orthorhombic perovskite Cl3CsPb by r²SCAN+rVV10 → average volume per atom 34.6 Å3/atom; vs experiment: Cl3CsPb (Pm-3m): volume = 35.22 Å³/atom (diffraction)
C7Mo2Si2Ti3 (R3m), (0001) biaxial strain, ε = -2.25% by DFT (PBEsol) → average volume per atom 11.7 Å3/atom
AgS8V4 (Pm) by r²SCAN+rVV10 → net magnetization 0.00 μB/atom
Na2CaF4 (I41/amd) by r2SCAN meta-GGA → E above hull 49 meV/atom, cohesive energy 4.56 eV/atom, density 3.00 g cm⁻³
Li2NbO6Ta (P4mm) by r2SCAN meta-GGA (remark: has imaginary modes) → largest imaginary phonon frequency -79 cm⁻¹, maximum phonon frequency 971 cm⁻¹, highest zone-center longitudinal optical phonon frequency 939 cm⁻¹
CsSe2 (C2/c) by r²SCAN+rVV10 → imaginary part of the interband dielectric function at 3 eV 2.3, imaginary part of the interband dielectric function at 5 eV 5.1
BaSe3 (P-421m) by HSE06 hybrid DFT → calculated lowest direct bandgap 1.967 eV; vs experiment: smallest direct gap = 1.7 eV (powder, optical absorption edge)
CsInF4 (Pbcm) by r2SCAN meta-GGA → E above hull 0.0 meV/atom, cohesive energy 4.04 eV/atom, density 4.80 g cm⁻³
BLaRu2Sn2 (P4/mmm) by r2SCAN meta-GGA → reflectance at 450 nm 44 %, reflectance at 550 nm 39 %, reflectance at 633 nm 42 %, reflectance at 650 nm 42 %
K2O2Sn (P-1) by r²SCAN+rVV10 → average volume per atom 21.2 Å3/atom
RhS4V2 (C2/m) by HSE06 hybrid DFT → calculated energy gap 0.00 eV
Bi2CaIn2 (Cmcm) by r²SCAN+rVV10 → imaginary part of the interband dielectric function at 0.5 eV 124, imaginary part of the interband dielectric function at 0.75 eV 73, imaginary part of the interband dielectric function at 1 eV 44, imaginary part of the interband dielectric function at 1.25 eV 28, imaginary part of the interband dielectric function at 1.5 eV 29, imaginary part of the interband dielectric function at 2 eV 26
Cs3Np3SnS8 (R-3m) by r²SCAN+rVV10 → main component Vzz of the EFG tensor at Cs -14.7 ×10²¹ V/m², ηQ(Cs) 0.48, size of the Cs NMR quadrupolar coupling CQ 1.22 MHz, highest ν_NQR(Cs) 0.256 MHz
O5PdSr2Zn (Cmc2_1), Sr on the Zn site (SrZn), reservoirs: phases into which the host would decompose by r²SCAN with HSE06 band edges → defect formation energy with EF halfway between the VBM and CBM 1.93 eV
BaGa2Sr (Amm2) by r2SCAN meta-GGA → size of the Sr NMR quadrupolar coupling CQ 17.5 MHz, highest ν_NQR(Sr) 2.92 MHz
H4GeNCl3 (R3), at 2 GPa by rVV10 → lowest Γ-point phonon frequency excluding acoustic modes (imaginary reported as negative) 59.00 cm⁻¹
GePu (Pnma), (100) biaxial strain, ε = +1% by HSE12 → density of states within about 0.2 eV of the Fermi energy 0.275 states/eV per atom, spin polarization around the Fermi energy 6.65 %, largest single-site spin moment (m_max) 5.018 μ_B
Cr3GaTe8V (R3m) by r²SCAN+rVV10 (remark: metallic, and in good metals electrons carry most of the heat) → ratio of bulk to shear moduli (K/G) 2.11, longitudinal acoustic velocity 3.44 km/s, transverse wave speed cT 1.85 km/s, Debye velocity 2.07 km/s, Debye temperature 206 K, minimum lattice contribution to the thermal conductivity 0.44 W/m·K
Cl7Ga2SbTe4 (P2_1/c) by r²SCAN+rVV10 → hole mass along the a-axis 0.63 m₀, hole effective mass mh* normal to the (001) plane 19 m₀, hole mass along the b-axis 39 m₀
RbCl (Pm-3m), at 300 K by r²SCAN+rVV10 → third-order anharmonic force in classically sampled thermal configurations as a percent of the harmonic force 25, four-phonon share of heat-carrying phonon scattering in per cent 24, wave-like tunneling share of κL in percent 4
PdAg5Zn6 (Immm) by r2SCAN meta-GGA → mean interband ε″ (800–2500 nm) 11
Eu2TiO5 (Pnma) by r2SCAN meta-GGA → maximum phonon frequency 851 cm⁻¹, highest zone-center longitudinal optical phonon frequency 851 cm⁻¹, average phonon frequency 329 cm⁻¹, first-moment Debye temperature 631 K, width of the largest phonon bandgap 64 cm⁻¹, zero-point energy (ZPE) 61.2 meV/atom
BeHgZnTe3 (Imm2) by r2SCAN meta-GGA → mh* (harmonic average over directions) 0.208 m₀
LiNa7 (Fm-3m) by r2SCAN meta-GGA → average volume per atom 35.4 Å3/atom